Simulation summary

FePtCu2 (I-4m2); r2SCAN meta-GGA; Fe local moment 3.31 μ_B; Pt local moment 0.31 μ_B
tetragonal RbCsMgBrCl₃ (I4mm); DFT (PBEsol); lowest zone-centre optic mode frequency (negative when imaginary) 46.83 cm-1
rhombohedral Al₇P₂AsSb₄ (R3m), Ge_Sb defect (site 1 of 4), substitution level 1/16; r2SCAN meta-GGA; a-axis length 4.154 Å; unit-cell parameter c 71.85 Å; mean dopant-site bond length (CN = 4) 2.451 Å; atomic volume change ΔΩ/Ω0 -0.958 %
orthorhombic LaS₂, T = 300 K; r2SCAN meta-GGA; lattice thermal conductivity (κl) along [100] 3.1 W m-1 K-1; lattice contribution to the b-axis thermal conductivity 2.3 W m-1 K-1; phonon thermal conductivity parallel to c 3.1 W m-1 K-1
Bi3CrSe6 (P21/m); r2SCAN+rVV10; G-modulus 14.4 GPa; Young modulus 38.2 GPa; Poisson coefficient 0.33; density 7.00 g cm⁻³; bulk modulus under hydrostatic loading 35.4 GPa; elastic anisotropy index Aᵁ 2.8
Mg3Zr2Pt2 (R-3m); r2SCAN meta-GGA; ΔEf -0.73 eV per atom
monoclinic C₇H₈N₂O (C2/c); r2SCAN+rVV10; atomic volume 9.0 A^3/atom
Pd₄S (100)/Ni₃S₂ (213̄1); r2SCAN+rVV10; work per unit area to separate the interface into two free surfaces 1.94 J/m^2; shortest interatomic distance across the interface 2.25 Å; contact potential Vc -0.560 eV
CaZn3O4 (Amm2); r2SCAN+SOC; Sa (undoped, 900 K) -700 μV K⁻¹; intrinsic Seebeck coefficient along the b axis at 900 K -829 μV K⁻¹; Seebeck tensor component Scc at 900 K without doping -783 μV K⁻¹
monoclinic Bi₂InO₄F (C2/m), (001)-plane biaxial strain: +0.8%; r2SCAN meta-GGA; median of the energy distribution of optical transitions 6.731 eV; ΔE vs. the undeformed cell 0.792 meV/atom; average of the two in-plane principal stresses (tension taken as positive) 1.450 GPa
monoclinic GaTe (C2/m); HSE06 hybrid DFT; computed minimum vertical gap between the valence and conduction bands 1.48 eV; computed band gap with SOC 0.93 eV; computed minimum direct band gap with spin-orbit coupling 1.39 eV; vs observed: GaTe (P63/mmc): smallest direct gap = 1.45 eV (film, optical transmission); GaTe (layered, C2/m): band gap = 1.8 eV (0 K)
Cs3Np2OCl10 (C2/m); r2SCAN+U; total spin magnetic moment with spin-orbit coupling 4.74 μB per formula unit
In6SbO12 (R-3); r2SCAN meta-GGA; ΔEf -1.69 eV per atom
rhombohedral Pt₃In₄ (R3̄m); MACE-MPA-0 (machine-learned potential) (remark: doubtful: the cell is unstable against strain in DFT); elastic stiffness coefficient c44 22.00 GPa; Voigt-Reuss-Hill Poisson ratio ν_VRH 0.415; longitudinal acoustic velocity (polycrystalline average) 3.230 km/s; isotropic aggregate VS 1.231 km/s; elastic-constant Debye temperature TD 153.1 K
Ca2Au3ZnSn4 (P-4m2); r2SCAN meta-GGA; plasma energy ħω_p 4.36 eV; root-mean-square Fermi velocity 7.75 ×10⁵ m/s; product of resistivity and mean free path 21.5 ×10⁻¹⁶ Ω m²; minimum plasma energy ħω_p 2.96 eV; ωp,max 4.91 eV; ρλ product along the best axis 17.6 ×10⁻¹⁶ Ω m²
orthorhombic CsRbO₂ (C222₁), C2-ordered, unlike-pair fraction 75%; HSE06 hybrid DFT; density 4.230 g cm⁻³; nearest-neighbor distance averaged over all atoms 2.186 Å
tetragonal SrPt₂Al₂ (101) (I4/mmm), Al termination above Pt; r2SCAN meta-GGA; WF 4.42 eV
antiperovskite Fe3RhN (Pm-3m), (111) surface, ending in half a plane of N over Fe3Rh; r2SCAN meta-GGA; local magnetic moment of the topmost Fe atoms 2.84 μ_B; local magnetic moment of the topmost Rh atoms 1.09 μ_B
Li2AlRhO4 (P2/m); N12 (remark: doubtful); directional harmonic mean hole mass ⟨1/mh*⟩⁻¹ 4.545 m_0
AgTaO3 (Pm-3m); HSE06 hybrid DFT; computed electronic band gap 3.42 eV
orthorhombic In₅Bi₃ (Cmmm); r2SCAN+rVV10; imaginary part of the interband dielectric function at 3 eV 8.3; imaginary part of the interband dielectric function at 5 eV 2.4
rhombohedral Sc₂Zr₅O₁₃ (R3); HSE06 hybrid DFT; computed electronic band gap 5.45 eV
hexagonal Zr₁₀Sn₃Sb₃ (P6̄2m), recoil-free γ-ray resonance absorption by antimony-121; r2SCAN meta-GGA; Sb isomer shift relative to InSb 2.12 mm/s; nuclear quadrupole coupling constant of antimony 4.20 mm/s; EFG Vzz (Sb) -9.57 ×10²¹ V/m²; electric field gradient asymmetry η at the antimony nucleus 0.88
AgPb2IrO6 (R3); r2SCAN meta-GGA; worst-axis ρ0λ 217 ×10⁻¹⁶ Ω m²
monoclinic C₈H₁₂ClNO₂ (Cc); r2SCAN+rVV10; electron effective mass mn* (density of states) 6.7 m_0; effective conduction band density of states (300 K) 4.4e+20 cm⁻³; energy separation to the next conduction band 0.28 eV; effective hole mass 5.4 m_0; hole DOS effective mass 8.4 m_0; valence band effective density of states Nv at 300 K 6.1e+20 cm⁻³
Mg2(BO3)F (Pnma), electrons; HSE06+SOC; thermopower at 300 K for a doping level of 1e+18 cm⁻³ -397 μV K⁻¹; thermopower at 300 K for a doping level of 1e+19 cm⁻³ -207 μV K⁻¹; thermopower at 300 K for a doping level of 1e+20 cm⁻³ -65 μV K⁻¹
monoclinic La₄IrPt (C2/c); r2SCAN meta-GGA; electronic DOS at the Fermi energy 1.00 per eV per atom
1L-GeSe/Bi (0001); r2SCAN+rVV10; unrelaxed W_sep 0.385 J/m^2; monolayer–substrate separation 3.17 Å; work function Φ of the contact 4.11 eV; change in vacuum level upon adsorption of the 2D material 0.240 eV
cubic ScMgZn₄ (F4̄3m); r2SCAN meta-GGA; G-modulus 47.5 GPa; Young modulus 120 GPa; Poisson coefficient 0.26; density 5.61 g cm⁻³; bulk modulus under hydrostatic loading 83.0 GPa; elastic anisotropy index Aᵁ 0.68
MgCd2STe2 (Cm), Se substituting for Te (next to 2 Cd and 2 Mg), 1 in 12; HSE06 hybrid DFT; computed widest DOS gap near the Fermi level EF 1.865 eV; computed highest occupied to lowest unoccupied eigenvalue gap 1.865 eV
trigonal MgSc₃In₂ (P3̄m1); r2SCAN meta-GGA; a-axis length 5.013 Å; unit-cell parameter c 12.31 Å; density 4.819 g cm⁻³; nearest-neighbor distance averaged over all atoms 3.030 Å; shortest nearest-neighbor distance 2.990 Å
NaRhSeS (R3m); r2SCAN meta-GGA; r²SCAN energy gap without spin-orbit interaction 0.96 eV